Calculated properties

Task: estimate the DFT-PBEsol result for the (11-20) facet of Br6GeScTl in P312, no. 149 (14.0 Å thick film).
Answer: calculated energy gap 2.61 eV

Task: estimate the r2SCAN+rVV10 result for the WO2 (100) (tugarinovite type)/Cr (110) interface.
Answer: work of separation 2.84 J m⁻², work of adhesion (capped at twice the metal surface energy) 2.84 J m⁻², θc 95 deg and interfacial distance 1.47 Å

Task: estimate the DFT-HSE06 result for Li3Pa2Se6U in C2/m, no. 12.
Answer: calculated energy gap 0.33 eV

Task: estimate the r2SCAN + spin-orbit coupling result for mobile holes (h⁺) in F6MgSnZn in P312, no. 149.
Answer: Seebeck coefficient at 600 K and a carrier concentration of 1e+18 cm⁻³ 680 μV/K, Seebeck coefficient at 600 K and a carrier concentration of 1e+19 cm⁻³ 482 μV/K, Seebeck coefficient at 600 K and a carrier concentration of 1e+20 cm⁻³ 288 μV/K and Seebeck coefficient at 600 K and a carrier concentration of 1e+21 cm⁻³ 126 μV/K

Q: What does r2SCAN+rVV10 give for Bi2GaLa in P4/mmm, no. 123?
A: The elastic stiffness constant C11 is 69.5 GPa, the elastic stiffness constant C12 is 48.5 GPa, the elastic stiffness constant C13 is 49.4 GPa, the elastic stiffness constant C33 is 77.2 GPa, the elastic stiffness constant C44 is 30.7 GPa and the elastic stiffness constant C66 is 18.8 GPa.

Task: estimate the r2SCAN+rVV10 result for B2BaO6Zr in R-3, no. 148.
Answer: average volume per atom 12.9 A^3/atom
Experiment gives B2BaO6Zr (R3c) a volume of 13.07 Å³/atom (diffraction).

Task: estimate the r2SCAN + spin-orbit coupling result for mobile holes (h⁺) in Péligot's salt (ClCrKO3) (remark: The holes are so heavy that they may hop rather than move in bands, which the calculation assumes).
Answer: Seebeck coefficient at 600 K and a carrier concentration of 1e+18 cm⁻³ 803 μV/K, Seebeck coefficient at 600 K and a carrier concentration of 1e+19 cm⁻³ 605 μV/K, Seebeck coefficient at 600 K and a carrier concentration of 1e+20 cm⁻³ 406 μV/K and Seebeck coefficient at 600 K and a carrier concentration of 1e+21 cm⁻³ 202 μV/K

Q: What does r2SCAN+D3, under hydrostatic pressure give for chalcopyrite GeP2Zn?
A: The bulk elastic modulus is 88 GPa.
When GeP2Zn (I-42d) is measured, the bulk modulus is 79 GPa (energy-dispersive x-ray diffraction in a diamond anvil cell).

Task: estimate the DFT-r2SCAN result for NiIr5 in Cm.
Answer: logarithmic volume derivative of the magnetic moment 5.06 and bulk modulus of elasticity 334 GPa

Q: What does DFT-r2SCAN give for PbSb2O6-type CaSb2O6 in P-31m?
A: The formation energy relative to the convex hull is 0.0 meV per atom, the E_coh is 4.76 eV atom⁻¹, the ρ is 5.23 g/cm³ and the formation energy with SOC is -2.061 eV atom⁻¹.

Task: estimate the r2SCAN+rVV10 shifted to the HSE06 gap result for Br6CsNaSn2 in R3, no. 146.
Answer: RI at 589 nm (polarization ⊥ c) 2.30 and refractive index nc at 589 nm 2.34

Task: estimate the r2SCAN with HSE06 band edges result for an yttrium interstitial (Y_i) in C3N6Y2 in R-3c, no. 167 (reservoirs: phases into which the host would decompose).
Answer: midgap formation energy 1.45 eV

Q: What does r2SCAN+rVV10 give for Cl6Cu2Sn in R3, no. 146?
A: The formation energy relative to the convex hull is 0.0 meV per atom, the E_coh is 3.14 eV atom⁻¹, the ρ is 3.73 g/cm³ and the formation energy with SOC is -0.955 eV atom⁻¹.

Q: What does r2SCAN+U give for H5NO7Se2V in P21/m, no. 11?
A: The E_form is -1.12 eV atom⁻¹.

Q: What does DFT-r2SCAN give for the (001) facet of Au8Rh in I4/mmm, no. 139 (4.1 Å thick film)?
A: The surface energy is 1.23 J m⁻².

Q: What does r2SCAN+U give for MoO6Sn2 in P42/mnm, no. 136?
A: The conduction-band effective mass parallel to the ab plane is 42 m₀ and the electron mass parallel to the c-axis is 12 m₀.

Task: estimate the DFT (LDA) result for CrFe3Li4O8 in P2/m, no. 10.
Answer: net spin moment 0.93 μB/atom

Task: estimate the AM05 result for AlLaPt in C2/m, no. 12 (with the lattice vectors of LaNiAl).
Answer: DOS within ~0.2 eV of EF 0.477 states/eV per atom

Task: estimate the r2SCAN + spin-orbit coupling result for holes in La2TiO5 in Pnma.
Answer: Seebeck coefficient at 900 K and a carrier concentration of 1e+18 cm⁻³ 799 μV/K, Seebeck coefficient at 900 K and a carrier concentration of 1e+19 cm⁻³ 601 μV/K, Seebeck coefficient at 900 K and a carrier concentration of 1e+20 cm⁻³ 402 μV/K and Seebeck coefficient at 900 K and a carrier concentration of 1e+21 cm⁻³ 203 μV/K

Q: What does DFT-r2SCAN give for the (001) facet of Pd3ZnZr8 in P4/mmm, no. 123 (terminated by a half layer of Pd, with Zr, Zr, Pd, Zr, Zr and Zn beneath)?
A: The half the trace of the surface stress tensor (tensile positive) is 1.2 N/m.

Task: estimate the r2SCAN+rVV10 result for a neutral missing tellurium atom (v_Te) in In20Li4MgSe36Te8Zn11 in C2, no. 5 (Te-rich limit).
Answer: formation enthalpy 2.76 eV

Q: What does DFT-r2SCAN give for CsCdAsO4 in P21/m?
A: The electron density-of-states effective mass is 0.43 m₀, the effective density of states in the conduction band at room temperature is 7.1e+18 per cm³, the splitting between the lowest and second-lowest conduction bands is 2.57 eV, the hole effective mass mh* is 11 m₀, the mdh* is 13 m₀ and the 300 K effective density of valence-band states NV is 1.1e+21 per cm³.

Q: What does Boltzmann equation in r2SCAN+rVV10, with Lu's mass set to 45 give for Lu2O2Se in P-3m1, no. 164 (temperature: 300, mass of: Lu, mass: 45.0)?
A: The relative coherence contribution to the lattice thermal conductivity at room temperature (BTE, r2SCAN, one element's mass changed) is 0.59 %, the 4-phonon to total scattering rate ratio τ_4ph⁻¹/τ_tot⁻¹ for heat-carrying modes with one element's mass rescaled (phonon BTE, r2SCAN, 300 K) is 3.8 %, the phonon MFP at 50% κL accumulation at room temperature from the r2SCAN BTE with the atomic mass of one element modified is 37.1 nm, the κL along a at room temperature (BTE, r2SCAN, one element's mass modified) is 18.43 W/m·K, the r2SCAN lattice thermal conductivity κ_lat in the b direction at room temperature from the Boltzmann transport equation with one element's mass altered is 18.43 W/m·K and the c-axis lattice thermal conductivity at room temperature from the Boltzmann transport equation in r2SCAN with the atomic mass of one element altered is 14.31 W/m·K.

Q: What does r2SCAN+rVV10 give for ZnTaO3 in P-1?
A: The E_form is -2.41 eV atom⁻¹.

Q: What does DFT-r2SCAN give for Co3Cu3Te8 in R-3m, no. 166?
A: The unscreened Drude plasma energy is 3.17 eV, the lowest of the three principal unscreened plasma energies is 3.07 eV, the lowest-energy plasmon is 17.67 eV, the opaque-surface solar absorptance α_sol is 49 %, the visible light transmittance of a 10 nm film is 29 % and the spectral width of the hyperbolic regime is 0.00 eV.

Q: What does r2SCAN + spin-orbit coupling give for n-type carriers in α-CNb2 in Pnma, no. 62 (remark: The undoped crystal's own electrons and holes change the coefficient by 10 μV/K or more up to 10²¹ per cm³ at 300 K, up to 10²¹ at 600 K and up to 10²¹ at 900 K, and the second set's often at heavier doping and lower temperature too. Those values hang on the overlap, and on giving electrons and holes the same relaxation time. r2SCAN can close a real gap)?
A: The Seebeck coefficient at 900 K and a carrier concentration of 1e+18 cm⁻³ is -49 μV/K, the Seebeck coefficient at 900 K and a carrier concentration of 1e+19 cm⁻³ is -49 μV/K, the Seebeck coefficient at 900 K and a carrier concentration of 1e+20 cm⁻³ is -50 μV/K and the Seebeck coefficient at 900 K and a carrier concentration of 1e+21 cm⁻³ is -54 μV/K.

Task: estimate the r2SCAN+rVV10 result for a neutral Cr vacancy in LiCr2TiSe6 in P-3m1 (Cr-rich) (remark: ends as Li on Cr's site, 4.8 Å from a vacancy of Li).
Answer: Δμ_tot 5.7 Bohr magnetons

Task: estimate the DFT-r2SCAN result for the (010) facet of ordered MnGa0.25Al0.75 in Pmmm, no. 47 (Mn2GaAl-terminated, with Mn2Al2 beneath).
Answer: E_vac − EF 4.50 eV

Q: What does DFT-HSE06 give for a complex of silicon substituting for arsenic and silicon substituting for arsenic (Si_As–Si_As) in cubic AsB?
A: The complex binding energy (EF at the VBM, > 0 is attractive) is -0.08 eV, the complex binding energy (EF at midgap, > 0 is attractive) is -0.45 eV, the complex binding energy (EF at the CBM, > 0 is attractive) is -0.45 eV and the complex binding energy (neutral pair from neutral constituents, > 0 is attractive) is -0.08 eV.

Q: What does DFT-r2SCAN give for Fe6Ge6Sr in P6/mmm, no. 191?
A: The mean Bader charge on strontium atoms is 1.20 e, the mean Bader charge on iron atoms is 0.17 e and the mean Bader charge on germanium atoms is -0.37 e.

Q: What does DFT-HSE06 give for Sr2CaAs2 in P-3m1?
A: The calculated direct gap Eg^dir is 1.23 eV and the calculated SOC-corrected band gap is 1.09 eV.

Q: What does DFT-HSE06 give for CeGeNi in P63/mmc, no. 194?
A: The largest absolute integrated magnetization in any Ce atomic sphere is 1.03 Bohr magnetons, the largest absolute integrated magnetization in any Ni atomic sphere is 0.40 Bohr magnetons and the largest absolute integrated magnetization in any Ge atomic sphere is 0.11 Bohr magnetons.